First-principles data

| crystal | symmetry | case | observed | theory | remark | result |
|---|---|---|---|---|---|---|
| Sc2IrGa | Fm-3m | - | - | r²SCAN | - | calculated band gap 0.00 eV |
| HgV₂O₆ | Pbcn | - | - | r2SCAN+U | - | net magnetic moment 0.00 μB/atom |
| SrMoNiP2 | I-4m2 | neutral Ni interstitial, 25-atom cell, from the pure elements | - | LDA | doubtful: it includes the strain energy of another functional's geometry | formation energy 0.77 eV |
| Hf₂Mn₃Ni | R3̄m | - | - | r²SCAN | - | quadrupole coupling size (Mn) 24.8 MHz; highest NQR line (Mn) 7.43 MHz; field gradient Vzz (Ni) -3.20 ×10²¹ V/m²; field gradient's asymmetry (Ni) 0.00; quadrupole coupling size (Ni) 12.6 MHz; highest NQR line (Ni) 6.28 MHz |
| Sc₃Ag₄Ge₂ | P6̄2m | - | - | r²SCAN | - | absorption of a small sphere in water (400 to 700 nm) 16 μm²/μm³; absorption of a small sphere in water (700 to 1350 nm) 6.2 μm²/μm³ |
| Al3AsSb2 | I-4m2 | -3.6% biaxial strain in the (001) plane | - | r²SCAN | - | lattice constant a 4.103 Å; lattice constant c 18.62 Å; density 4.230 g/cm³; mean distance to the nearest neighbour 2.550 Å; shortest distance from Sb to its first shell of neighbours 2.619 Å; longest distance from Sb to its first shell of neighbours 2.621 Å |
| KLaTi₂O₆ | C2/c | - | - | r2SCAN shifted to the HSE06 gap | - | refractive index at 589 nm (at 31° from c) 1.84; refractive index at 589 nm (at 47° from a) 1.90; refractive index at 589 nm (along b) 1.92 |
| Na₄Ti₅O₁₂ | P3̄ | - | - | r2SCAN shifted to the HSE06 gap | - | refractive index at 589 nm (across c) 2.22; refractive index at 589 nm (along c) 2.15 |
| AgSbS₂ | Cm | - | - | HSE | - | net magnetic moment 0.00 μB/atom |
| FeCuSn₄ | I4/mcm | - | - | r²SCAN | - | largest spin moment within a sphere 2.37 μB |
| rhombohedral perovskite LaAlO₃ | - | Al-site Cr | - | r2SCAN with HSE06 band edges | - | transition level above valence band (+3/+2) 0.60 eV; transition level below conduction band (+3/+2) 4.71 eV; transition level above valence band (+2/+1) 1.11 eV; transition level below conduction band (+2/+1) 4.20 eV; transition level above valence band (+1/0) 1.82 eV; transition level below conduction band (+1/0) 3.49 eV |
| SrTlB₂O₆ | R3̄ | - | - | GGA-PBEsol | - | bulk modulus 90 GPa |
| CePd₂Ge₂ | I4/mmm | - | ordered moment = 0.85 μB (ThCr2Si2-type tetragonal, powder, for Ce, 1.8 K, neutron diffraction) | GGA-PBEsol | - | density of states within about 0.4 eV of the Fermi level 2.072 states/eV per atom; spin polarisation near the Fermi level 38.21 %; largest spin moment on one atom 0.501 μB |
| Pt₇InP₂ | I4/mmm | - | - | r²SCAN | - | volume 15.7 Å³/atom |
| antiperovskite Ho₃AlC | - | - | - | r²SCAN | - | states at the Fermi level per eV per atom of its element (Ho 5d) 0.13; states at the Fermi level per eV per atom of its element (Al 3p) 0.080; states at the Fermi level per eV per atom of its element (C 2p) 0.025 |
| Y2IrSi2 | C2/m | - | - | r²SCAN | - | mean Bader basin volume (Y) 16.0 Å³; mean Bader basin volume (Ir) 24.6 Å³; mean Bader basin volume (Si) 20.7 Å³ |
| ErMg (110)/CoSi₂ (110) interface | - | - | - | r2SCAN+rVV10 | - | work of separation 3.89 J/m²; shortest distance across 2.66 Å; contact potential -1.21 eV |
| TlAg₄Se₃ | P4/mmm | - | - | r2SCAN+rVV10, for the best-conducting or the mean polarisation | above a zero of ε1 at 0.98 eV that is too damped to count | energy of the lowest plasmon for the best-conducting or the mean polarisation 12.39 eV |
| TiRuRhAl | F4̄3m | +2.4% biaxial strain in the (110) plane, other dimensions held | - | PET-MAD-S 1.6 (machine-learned potential) | - | energy relative to the unstrained cell 21.30 meV/atom; mean in-plane stress, positive in tension 9.724 GPa |
| CaGaO₂Br | C2/m | - | - | r²SCAN | - | calculated least direct gap 4.30 eV |
| CaSnO₂ | Pmmn | - | - | GGA-PBEsol | - | mean electron effective mass 0.41 m_e |
| Pd₁₂Sn₃Sb | P4/mmm | - | - | r²SCAN | - | interband ε2 (3 eV) 11; interband ε2 (5 eV) 6.3 |
| Ca₂Ti₃O₈ | C2/m | electron carriers | - | HSE06+SOC | - | highest power factor over relaxation time (300 K) 15 ×10¹⁰ W/(m K² s); highest power factor over relaxation time (600 K) 32 ×10¹⁰ W/(m K² s); highest power factor over relaxation time (900 K) 43 ×10¹⁰ W/(m K² s) |
| 8H-SiC | - | C self-interstitial | - | r2SCAN with HSE06 band edges | - | zero phonon line (electron capture at charge +2) 1.59 eV; relaxation energy (electron capture at charge +2) 0.54 eV; emission peak if radiative (electron capture at charge +2) 1.05 eV; emission width at 300 K (electron capture at charge +2) 0.54 eV |